Rb2AuAgSe2 [C2/m, No. 12]
functional: optB88-vdW
volume: 36 Å³/atom

Ba2As [Fm-3m]
functional: PBEsol
volume: 38 Å³/atom
experiment: Ba2As (I4/mmm): volume = 38.07 Å³/atom (diffraction)

ScIr2In [Fm-3m, No. 225]
functional: r2SCAN
volume: 17 Å³/atom

thorium monosulfide (ThS) [Fm-3m, No. 225]
functional: MACE-MPA-0 (machine-learned potential)
volume: 23 Å³/atom
experiment: volume = 22.93 Å³/atom (diffraction)

Ga2Sn2S5 [Pna21, No. 33]
functional: r2SCAN
volume: 24 Å³/atom
experiment: volume = 23.33 Å³/atom (diffraction)

Cu14ZnAs [Amm2]
functional: r2SCAN
volume: 12 Å³/atom

Sr8Bi3AsI4 [R-3m]
functional: r2SCAN+rVV10
volume: 39 Å³/atom

Y2AsN [P4/mmm, No. 123]
functional: optB86b-vdW
volume: 20 Å³/atom

Cu3GeCl2F6 [C2/m, No. 12]
functional: r2SCAN
volume: 14 Å³/atom

NaCrSi2O6 [C2/c, No. 15]
functional: PBE0
volume: 11 Å³/atom
experiment: volume = 10.50 Å³/atom (297 K, diffraction)

TlCu2TaS4 [Ama2]
functional: r2SCAN
volume: 24 Å³/atom
experiment: volume = 23.07 Å³/atom (diffraction)

Fe6Co2MnNi [I4mm, No. 107], I4mm order with 71% unlike pairs
functional: r2SCAN
remark: doubtful: the cell isn't fully relaxed
volume: 12 Å³/atom

KSn2Cl5 [I4/mcm, No. 140]
functional: r2SCAN+rVV10
volume: 27 Å³/atom

La2PdO4 [P4/ncc, No. 130]
functional: r2SCAN
volume: 16 Å³/atom
experiment: La2PdO4 (I4/mmm): volume = 14.82 Å³/atom (diffraction)

lead hafnate (PbHfO3) [I4/mcm, No. 140]
functional: HSE06
volume: 14 Å³/atom
experiment: PbHfO3 (Pbam): volume = 13.97 Å³/atom (diffraction)

ZrMo2SiC4 [P3m1, No. 156], -0.5% biaxial strain in the (11-20) plane
functional: r2SCAN
volume: 13 Å³/atom

In3VO6 [R-3]
functional: r2SCAN+U
volume: 12 Å³/atom

CaSiP2 [I-42d, No. 122]
functional: r2SCAN
volume: 22 Å³/atom

face-centered cubic platinum, +0.5% biaxial strain in the (110) plane
functional: r2SCAN+SOC
volume: 15 Å³/atom
experiment: unstrained Pt (Fm-3m): volume = 15.09 Å³/atom (diffraction)

CaPtAl2 [R3m]
functional: BEEF-vdW
volume: 22 Å³/atom

MgBe4Te4S [R3m, No. 160]
functional: r2SCAN+rVV10
volume: 23 Å³/atom

NiCu15 [P-6m2, No. 187]
functional: r2SCAN
volume: 11 Å³/atom

mercurous sulfate (Hg2SO4) [P2/c, No. 13], +1.2% biaxial strain in the (001) plane
functional: r2SCAN+D3(BJ)
volume: 17 Å³/atom
experiment: unstrained Hg2SO4 (P2/c): volume = 16.59 Å³/atom (295 K, diffraction)

LiCr2PaO8 [I-4m2, No. 119]
functional: r2SCAN
volume: 13 Å³/atom